r²SCAN+D3 gives plumbous fluoride (space group Fm-3m, No. 225) a C33 of 115 GPa, a C44 of 23.4 GPa and a C66 of 23.4 GPa. In experiments on it, the C44 is 20.84 GPa (single crystal, single-crystal elastic measurement). rev-vdW-DF2 gives alpha-caesium chloride (space group Pm-3m, No. 221) a C33 of 38.0 GPa, a C44 of 10.3 GPa and a C66 of 10.3 GPa. As measured, CsCl (Pm-3m) has a C44 of 8.04 GPa (CsCl type, single crystal, 298 K). r²SCAN+D4 gives beta-GaS (space group P63/mmc) a C33 of 35.3 GPa, a C44 of 9.3 GPa and a C66 of 45.6 GPa. In the lab, GaS (P63/mmc) shows a C33 of 36 GPa, a C44 of 8 GPa and a C66 of 44.3 GPa (Brillouin scattering by Polian et al.). rev-vdW-DF2 predicts that the cerium ruthenium silicide CeRu2Si2 (space group I4/mmm, No. 139) has a C33 of 229 GPa, a C44 of 73.0 GPa and a C66 of 116 GPa. Measurements on it find a C33 of 121.5 GPa (tetragonal ThCr2Si2-type, 300 K, elastic constants reported in earlier work). PBE gives antifluorite sodium monosulfide a C33 of 53.8 GPa, a C44 of 17.4 GPa and a C66 of 17.4 GPa. Experimentally, it has a C44 of 21.3 GPa (antifluorite). PBEsol gives the strontium rhodium sulfide SrRh2S6 (space group P-31m, No. 162) a C33 of 122.6 GPa, a C44 of 17.77 GPa, a ν_H of 0.382, a longitudinal sound velocity v_l (polycrystalline) of 5.180 km s⁻¹, a v_t (polycrystal) of 2.261 km s⁻¹ and a Debye temperature from elastic constants of 283.3 K. HSE06+D3 predicts that phenacite (beryllium orthosilicate) has a C33 of 414 GPa, a C44 of 92.7 GPa and a C66 of 97.1 GPa. In the lab, Be2SiO4 (R-3) shows a C33 of 391 GPa and a C44 of 91.4 GPa (phenacite, single crystal, 298 K). PBEsol gives Cs4RbCuO2Te (space group P4/mmm, No. 123) a C33 of 38.62 GPa, a C44 of 4.91 GPa, a ν_H of 0.338, a longitudinal sound velocity v_l (polycrystalline) of 2.623 km s⁻¹, a v_t (polycrystal) of 1.298 km s⁻¹ and a Debye temperature from elastic constants of 132.2 K. PBEsol gives HfZr7C4As (space group R3m, No. 160) a C33 of 181.8 GPa, a C44 of 64.16 GPa, a ν_H of 0.239, a longitudinal sound velocity v_l (polycrystalline) of 5.884 km s⁻¹, a v_t (polycrystal) of 3.444 km s⁻¹ and a Debye temperature from elastic constants of 440.1 K. rev-vdW-DF2 gives strontium dinitrate (space group Pa-3, No. 205) a C33 of 46.2 GPa, a C44 of 19.1 GPa and a C66 of 19.1 GPa. Experimentally, Sr(NO3)2 (Pa-3) has a C44 of 14.6 GPa (single crystal, 293 K, ultrasonic). HSE06 gives BaRu2SiP (space group I4mm, No. 107) a C33 of 80.93 GPa, a C44 of 49.60 GPa, a ν_H of 0.191, a longitudinal sound velocity v_l (polycrystalline) of 4.962 km s⁻¹, a v_t (polycrystal) of 3.066 km s⁻¹ and a Debye temperature from elastic constants of 372.0 K. PBEsol gives the indium lutetium aluminum selenide In2LuAlSe6 (space group R3, No. 146) a C33 of 101.1 GPa, a C44 of 26.28 GPa, a highest phonon frequency at q = 0 for the cell used in the calculation of 270.1 cm⁻¹, a ν_H of 0.331, a longitudinal sound velocity v_l (polycrystalline) of 4.074 km s⁻¹ and a v_t (polycrystal) of 2.046 km s⁻¹. PBEsol gives La2ScInN (space group P4/mmm) a C33 of 141.2 GPa, a C44 of 55.92 GPa, a ν_H of 0.261, a longitudinal sound velocity v_l (polycrystalline) of 4.706 km s⁻¹, a v_t (polycrystal) of 2.675 km s⁻¹ and a Debye temperature from elastic constants of 310.0 K. r2SCAN gives AlB2-type chromium diboride (space group P6/mmm, No. 191) a C33 of 402 GPa, a C44 of 147 GPa and a C66 of 264 GPa. In experiments on it, the C33 is 343.3 GPa (single crystal, 300 K, rectangular parallelepiped resonance), the C44 is 143.1 GPa (single crystal, 300 K, rectangular parallelepiped resonance) and the C66 is 233.2 GPa (single crystal, 300 K, rectangular parallelepiped resonance). rev-vdW-DF2 gives the barium palladium telluride BaPdTe (space group P-6m2, No. 187) a C33 of 71.54 GPa, a C44 of 24.31 GPa, a ν_H of 0.301, a longitudinal sound velocity v_l (polycrystalline) of 3.516 km s⁻¹, a v_t (polycrystal) of 1.877 km s⁻¹ and a Debye temperature from elastic constants of 200.9 K. RPBE gives L12 FeNi3 (space group Pm-3m) a C33 of 253 GPa, a C44 of 122 GPa and a C66 of 122 GPa. In experiments on it, the C44 is 123 GPa (rectangular parallelepiped resonance). HISS gives the barium yttrium oxide BaY2O2 (space group I4/mmm, No. 139) a C33 of 60.66 GPa, a C44 of 8.19 GPa and a ν_H of 0.271. r2SCAN predicts that tungstia (space group P4/nmm, No. 129) (remark: doubtful: two programs disagree under PBEsol) has a C33 of 200.4 GPa, a ν_H of 0.262 and a longitudinal sound velocity v_l (polycrystalline) of 6.716 km s⁻¹. r²SCAN+rVV10 gives dipotassium tetracyanozincate (space group Fd-3m, No. 227) a C33 of 27.8 GPa, a C44 of 3.0 GPa and a C66 of 3.0 GPa. PBEsol gives matlockite-type barium chlorofluoride a C33 of 67.3 GPa, a C44 of 20.5 GPa and a C66 of 24.3 GPa. Experiment gives it a C33 of 65.6 GPa (sound velocities), a C44 of 20.4 GPa (sound velocities) and a C66 of 23.8 GPa (sound velocities). PBEsol gives Hg2SiSe4 (space group I-42m, No. 121) a C33 of 42.96 GPa, a C44 of 21.39 GPa, a ν_H of 0.303, a longitudinal sound velocity v_l (polycrystalline) of 2.733 km s⁻¹, a v_t (polycrystal) of 1.454 km s⁻¹ and a Debye temperature from elastic constants of 160.7 K. PBEsol predicts that FrCrS2 (space group R-3m) has a C33 of 112.3 GPa, a C44 of 34.73 GPa, a maximum site-projected spin moment of 2.882 Bohr magnetons, a ν_H of 0.245, a longitudinal sound velocity v_l (polycrystalline) of 4.169 km s⁻¹ and a v_t (polycrystal) of 2.423 km s⁻¹. r2SCAN gives body-centered cubic molybdenum a C33 of 495 GPa, a C44 of 106 GPa and a C66 of 106 GPa. As measured, Mo (Im-3m) has a C44 of 109 GPa (bcc, single crystal, 300 K). r2SCAN predicts that the strontium platinum boride SrPt3B (space group P4mm, No. 99) has a C33 of 217.4 GPa, a C44 of 41.37 GPa, a ν_H of 0.355, a longitudinal sound velocity v_l (polycrystalline) of 4.046 km s⁻¹, a v_t (polycrystal) of 1.919 km s⁻¹ and a Debye temperature from elastic constants of 252.3 K. r²SCAN+rVV10 gives barium sulphate (space group Pnma, No. 62) a C33 of 119 GPa, a C44 of 8.6 GPa and a C66 of 29.5 GPa. LAK predicts that zinc-blende ZnSe (space group F-43m, No. 216) has a C33 of 86.3 GPa, a C44 of 45.3 GPa and a C66 of 45.3 GPa. When it is measured, the C44 is 40 GPa. optB88-vdW gives potassium lead chloride (space group P2_1/c, No. 14) (remark: it relaxed far from the starting structure) a C33 of 39.6 GPa, a C44 of 13.0 GPa and a C66 of 16.4 GPa. BLYP gives sperrylite (platinum diarsenide) a C33 of 238 GPa, a C44 of 57.4 GPa and a C66 of 57.4 GPa. r2SCAN predicts that the barium nickel silicide BaNi2Si (space group P6_3/mmc, No. 194) has a C33 of 126.0 GPa, a C44 of 12.39 GPa, a ν_H of 0.333, a longitudinal sound velocity v_l (polycrystalline) of 4.520 km s⁻¹, a v_t (polycrystal) of 2.263 km s⁻¹ and a Debye temperature from elastic constants of 279.7 K. PBEsol gives BaLaAg2Sb2 (space group P-3m1) a C33 of 55.87 GPa, a C44 of 30.59 GPa, a direction-averaged ω_p of 2.410 eV, an ω_p (basal plane) of 2.870 eV, an intraband plasma frequency ω_p (E ∥ c) of 0.970 eV and a ρ_0λ averaged over transport directions of 29.80 10⁻¹⁶ Ω m². optB88-vdW predicts that rutile titanium(IV) oxide has a C33 of 481 GPa, a C44 of 119 GPa and a C66 of 222 GPa. As measured, it has a C33 of 484 GPa (single crystal, 300 K), a C44 of 125 GPa (rutile, single crystal, 293 K) and a C66 of 194 GPa (rutile, single crystal, 293 K). PBEsol predicts that Zr3Ru2NiGa3 (space group P-62m) has a C33 of 219.1 GPa, a C44 of 90.90 GPa, a ν_H of 0.311, a longitudinal sound velocity v_l (polycrystalline) of 5.523 km s⁻¹, a v_t (polycrystal) of 2.891 km s⁻¹ and a Debye temperature from elastic constants of 381.4 K.